DFT results

According to DFT-r2SCAN, IrAsP [P2₁/c] has a V/N of 16.4 Å^3/atom.

According to r²SCAN+rVV10, Pd₂TlSe₃ [P3̄m1] has a V/N of 22.5 Å^3/atom.

At the r²SCAN+rVV10 level, PtI3Cl [Cc] shows a V/N of 34.0 Å^3/atom.

According to MACE-MPA-0 (machine-learned potential), argutite (GeO₂) (+1.5% isotropic strain within the (001) plane) has a V/N of 9.9 Å^3/atom. Measurements on unstrained GeO2 (P42/mnm) find a volume of 9.20 Å³/atom (diffraction).

According to DFT-r2SCAN, BePtOs₂ [P3m1] (NM calculation) has a V/N of 13.1 Å^3/atom.

According to HSEsol, RbCs₂I₃ [C2/m] has a V/N of 53.8 Å^3/atom.

According to DFT-r2SCAN, rock-salt ZrN [Fm3̄m] (at a pressure of 7.5 GPa) has a V/N of 11.7 Å^3/atom. As measured, ZrN (Fm-3m) at ambient pressure has a volume of 11.99 Å³/atom (diffraction).

According to DFT-HSE06, AlSbO₄ [Cmmm] has a V/N of 10.2 Å^3/atom.

At the DFT-r2SCAN level, CaNaAs [P4/nmm] shows a V/N of 24.5 Å^3/atom.

According to DFT-r2SCAN, rhombohedral NiF3 [R-3c] has a V/N of 10.7 Å^3/atom.

At the vdW-DF3-opt2 level, NaCl-type SnS shows a V/N of 24.5 Å^3/atom. Measurements on it find a volume of 24.39 Å³/atom (diffraction).

According to DFT-r2SCAN, Sr₃N₂Te [P2₁/m] has a V/N of 25.3 Å^3/atom.